Calculated properties

r2SCAN+U predicts that orthorhombic CrVO4 [Cmcm] has a 300 K volume of 11.61 Å³ per atom, a density at 300 K of 3.98 g/cm3, a static-lattice bulk modulus of 103 GPa, a K(T = 0 K) of 101 GPa, a K(T = 300 K) of 101 GPa and an isobaric heat capacity at 300 K of 105.6 J/(mol K). Experiment gives CrVO4 (Cmcm) a volume of 11.38 Å³/atom (diffraction) and a bulk modulus of 63 GPa (orthorhombic CrVO4-type (phase III), 300 K, high-pressure powder XRD).

DFT (PBEsol) predicts that chalcopyrite CuInSe2 [I-42d, no. 122] has an orientation-averaged linear thermal expansion coefficient αL(300 K) of 6.648 10⁻⁶/K, a Grüneisen constant γ at 300 K of 0.763, a molar heat capacity at constant pressure and 300 K of 95.96 J/(mol K) and an entropy at 298.15 K of 158.76 J/(mol K). Measurements on CuInSe2 (I-42d) find a linear thermal expansion coefficient of 6.6 10⁻⁶/K and a standard entropy of 158.2 J/(mol K) (298.15 K, adiabatic calorimetry).